DFT results

compound & space group & system & method & result & measured \\
\hline
Cs2BaP2O7 & C2 & - & r²SCAN & V/N 18.8 Å^3/atom & Cs2BaP2O7 (P21/c): volume 18.54 Å³/atom (296 K, diffraction) \\
CsRh3Bi5 & P6/mmm & - & the learned potential PET-MAD, at its own relaxed structure and not DFT's & mean atomic volume of the MLFF-optimized structure 29.65 Å^3/atom; formation energy ΔE$_{f}$ with structures relaxed and evaluated by a machine-learned interatomic potential -0.286 eV atom⁻¹; energy relative to competing phases from a machine-learning potential at its own optimized geometries 2 meV/atom & - \\
HfTiCN & P3m1 & - & r²SCAN & formation enthalpy -0.90 eV atom⁻¹ & - \\
AuTaCl$_{7}$ & C2 & - & HSE06 & calculated bandgap energy 2.34 eV & - \\
LaOBr3 & Cmc21 & - & HSE06 & calculated minimum direct band gap 2.61 eV & - \\
InSeI & Pnma & - & an optimally tuned hybrid (PBE-based, with a spin-orbit correction) & calculated lowest direct band gap minus fundamental band gap from the optimally tuned hybrid 0.00 eV & - \\
rutile-type IrO$_{2}$ & - & - & GGA-PBE & density of states within about 0.2 eV of the Fermi energy 0.512 states/eV per atom & - \\
cotunnite-type SnCl2 & Pnma & - & r2SCAN+rVV10 & density 4.01 g/cm³; energy relative to competing phases -232 meV/atom; cohesive energy per atom 3.25 eV atom⁻¹ & density 3.95 g/cm³ (orthorhombic, 298 K), cohesive energy 217 kcal/mol (298 K) \\
Pt$_{2}$TeCl$_{4}$ & Pm & - & rev-vdW-DF2 & total magnetic moment per atom 0.00 μ_B/atom & - \\
1T-VS$_{2}$ & - & j: 0.85, double counting: fixed, kelvin: 600 & PBEsol+DMFT at 600 K with J = 0.85 eV and a fixed double counting, paramagnetic & E$_{g}$ (DMFT, paramagnetic) 0.0 eV; DFT+DMFT mass enhancement factor 1.7; Sommerfeld constant per formula unit calculated within DMFT 12.7 mJ/(mol K²); largest long-lived local moment along one axis in paramagnetic DMFT 0.7 μ_B; largest instantaneous local magnetic moment along one axis from DMFT 1.98 μ_B & - \\
AgSnP$_{2}$Se$_{6}$ & C2 & - & optB86b-vdW & density 5.01 g/cm³; energy relative to competing phases 4 meV/atom; Fermi-level density of states 0.39 per eV per atom & - \\
ordered AgCl$_{0.6}$Br$_{0.4}$ & Immm & - & GGA-PBEsol & calculated bandgap energy 0.59 eV & - \\
CsCrCl3 & Pm-3m & - & r2SCAN+U+rVV10 & calculated bandgap energy 0.00 eV & - \\
Ca$_{2}$Mg$_{3}$CdAs$_{4}$ & P3m1 & - & r2SCAN+rVV10 & V/N 23.2 Å^3/atom & - \\
SrCu$_{2}$Sn$_{2}$ & C2/m & - & r²SCAN & bandwidth of hyperbolic dispersion 0.00 eV; CIELAB chroma 1; lightness L* 75; color coordinate a* 0.00; CIELAB b* 1; lowest plasma energy ħω_p over all polarisations 4.15 eV & - \\
TiAuCd$_{6}$ & P4/nmm & - & r2SCAN+rVV10 & largest plasma energy ħω_p along any direction 6.88 eV; plasma frequency anisotropy (ω$_{p}$,max − ω$_{p}$,min) 2.31 eV & - \\
Ga$_{8}$P$_{5}$As$_{2}$Sb & R3m & - & PET-OMat-S (machine-learned potential) & frequency of the lowest Γ-point optical mode (negative values denote imaginary frequencies) 32.54 1/cm & - \\
face-centered cubic Pd & - & NSP calculation & GGA-PBE & density 11.53 g/cm³; cohesive energy per atom 3.71 eV atom⁻¹; Fermi-level density of states 2.57 per eV per atom & Pd (Fm-3m): density 12.02 g/cm³ (wrought metal); Pd (fcc, Fm-3m): cohesive energy 3.91 eV per atom \\
VSi$_{3}$ & I4/mmm & - & GGA-PBEsol & frequency of the lowest Γ-point optical mode (negative values denote imaginary frequencies) 99.67 1/cm & - \\
Ga$_{4}$GeSiS$_{4}$ & R3m & - & r2SCAN+D4 & energy relative to competing phases 30 meV/atom & - \\
Tb2W2C3 & C2/m & - & r²SCAN & V/N 14.9 Å^3/atom & - \\
antiperovskite AgMn$_3$N & - & - & r²SCAN & energy relative to competing phases -15 meV/atom; Fermi-level density of states 0.25 per eV per atom & - \\
ScCo & Pm-3m & - & GGA-PBE & density 5.66 g/cm³; energy relative to competing phases -53 meV/atom; cohesive energy per atom 4.93 eV atom⁻¹; Fermi-level density of states 0.30 per eV per atom & - \\
PbMn3O4 & I-42m & - & r2SCAN+U & density 6.08 g/cm³; energy relative to competing phases 100 meV/atom & - \\